Simulation summary

Crystal; Symmetry; Case; Functional; Result; experimental value
Y₂NiMnO₆; P2₁/c; -; r2SCAN+U; spontaneous magnetization 0.54 T; saturation moment per atom 0.485 μB (polycrystal, magnetisation at 5 K and 5 T)
SrCaCuO₃; C2/m; at 300 K; DFT-r2SCAN; "median MFP of heat-carrying phonons 27 nm; median group speed of heat-conducting phonon modes 3.4 km/s; median phonon scattering time for heat-carrying modes 7.5 ps"; -